First-principles data

OsO2 [#136] by r2SCAN → net moment 0.00 μB per atom
half-Heusler ZrCoBi by HSE06 → calculated band gap 1.30 eV
LiMoP [F-43m] by r2SCAN → largest atomic moment 0.75 μB, magnetisation 0.29 T, size of the spin polarisation at Fermi level 50 %, lead of parallel spins over the best other order 9 meV per magnetic atom
LiSi [#123] by PBEsol → resistivity at 300 K 6.1 μΩ cm
BNO4 [I-4] by PBEsol → shear modulus (Hill average) 97.43 GPa, Young's modulus (Hill average) 230.5 GPa, elastic constant C11 245.1 GPa, elastic constant C12 -7.80 GPa, elastic constant C13 103.2 GPa
Sc2Cu4As5 [#139] by r2SCAN+rVV10 → asymmetry η of the gradient at Sc 0.00, quadrupole coupling of ⁴⁵Sc 3.37 MHz
ThBe2H2 [#164] by r2SCAN → energy above competing phases 59 meV/atom, states at Fermi level 0.09 per eV per atom
NbTe4I [#12] by HSE06 → calculated least direct gap 0.93 eV
VGeSi [#129] by PET-OMat-S (machine-learned potential) → lowest optical phonon at the zone centre (negative if imaginary) 145.9 cm⁻¹
Pt3Ga3Ge4 [Im-3m] by r2SCAN → energy of formation -0.35 eV per atom
In2PN [#115] by PET-OMAD-S (machine-learned potential) → lowest optical phonon at the zone centre (negative if imaginary) 90.00 cm⁻¹
Co5B2P [#140] by r2SCAN → largest atomic moment 1.30 μB, magnetisation 0.92 T, size of the spin polarisation at Fermi level 26 %, lead of parallel spins over the best other order 6 meV per magnetic atom
zinc-blende ZnS [F-43m] by LDA → volume 18.7 Å³ per atom [experiment: volume = 19.09 Å³/atom (diffraction)]
NaNiO2 [#13] by r2SCAN+U → largest atomic moment 1.67 μB, magnetisation 0.00 T, lead of parallel spins over the best other order -1 meV per magnetic atom [experiment: NaNiO2 (monoclinic Jahn-Teller distorted layered structure, C2/m): ordered moment = 1 μB (powder, for Ni, neutron diffraction)]
MnS [#129] by r2SCAN+rVV10 → density 3.69 g/cm³, energy above competing phases 89 meV/atom, cohesive energy 4.29 eV/atom [experiment: MnS (Fm-3m): cohesive energy = 185 kcal/mol (six-coordinate structure); MnS (α, cubic, Fm-3m): density = 4 g/cm³ (298 K)]
K2TlAs5S9 [P1] by r2SCAN+rVV10 → volume 26.5 Å³ per atom
K4PtO2 [#166] by HSE06 → calculated least direct gap 2.34 eV, density 4.22 g/cm³
YCrB4 [#65] by PBE → density 5.22 g/cm³, cohesive energy 6.22 eV/atom, states at Fermi level 0.05 per eV per atom [experiment: YCrB4 (YCrB4 type, Pbam): density = 5.14 g/cm³]
Th2SnTe [#166] by r2SCAN → net moment 0.00 μB per atom
CaSnP2Se6 [#7] by r2SCAN → energy of formation -0.67 eV per atom
SnCl4 [P21/c] by r2SCAN+rVV10 → density 3.34 g/cm³, energy above competing phases 38 meV/atom, cohesive energy 2.89 eV/atom
Rh6Hg2B [P-3m1] by r2SCAN → shear modulus 64 GPa, Young's modulus 174 GPa
cubic double perovskite Pb2ScTaO6 by HSE06 → calculated least direct gap 3.65 eV
NaYS2 [#166], at 2 gigapascals by HSE06 → calculated band gap 3.14 eV [experiment: NaYS2 (R-3m): band gap = 4.01 eV (doped, band edge in photoluminescence excitation)]